{"formula": "C22H8F8", "sg": "No. 2", "case": "vacant fluorine site, Wyckoff 2i, x = 0.49, y = 0.99, z = 0.35, growth conditions giving the defect its lowest formation energy", "xc": "r2SCAN+rVV10 with HSE06 band edges", "formation energy in the 0 charge state with the Fermi level at the valence band maximum [eV]": 1.81, "formation energy in the -1 charge state with the Fermi level at the valence band maximum [eV]": 3.42}
{"formula": "NiPdP", "sg": "No. 189", "xc": "DFT (r2SCAN)", "interband part of Im ε(ω) at a photon energy of 3 eV": 12, "interband part of Im ε(ω) at a photon energy of 5 eV": 6.9}
{"formula": "YScPdPt", "sg": "Amm2", "xc": "DFT (r2SCAN)", "width of the hyperbolic frequency range [eV]": 0.00, "⟨ε_2^inter⟩ (800–2500 nm)": 31}
{"formula": "SrLuCuS3", "sg": "No. 63", "xc": "r2SCAN + SOC", "n_i at 900 K [cm⁻³]": 6.9e+15}
{"formula": "ordered PtIn0.5Ga0.5", "sg": "No. 11", "xc": "DFT (r2SCAN)", "total DOS at the Fermi energy calculated with SOC [per eV per atom]": 0.26}
{"formula": "rhombohedral LaAlO3", "sg": "R-3c", "xc": "hybrid DFT (HSE06)", "calculated minimum direct band gap [eV]": 5.52, "calculated band gap in the presence of spin-orbit coupling [eV]": 5.48, "ρ [g cm⁻³]": 6.55, "energy above the convex hull of competing phases [meV atom⁻¹]": -44, "lab value": "band gap = 5.6 eV (single crystal, optical measurement), density = 6.51 g/cm³ (pseudocubic perovskite, single crystal, 298 K)"}
{"formula": "CeS2Br2", "sg": "No. 12", "xc": "r2SCAN+rVV10", "effective density of states in the valence band at 300 K [cm⁻³]": 7.8e+20, "valence-band separation E_v1 − E_v2 [eV]": 0.29}
{"formula": "CsK2Au3Sb2", "sg": "No. 166", "xc": "DFT (r2SCAN)", "average electron effective mass [mₑ]": 0.26}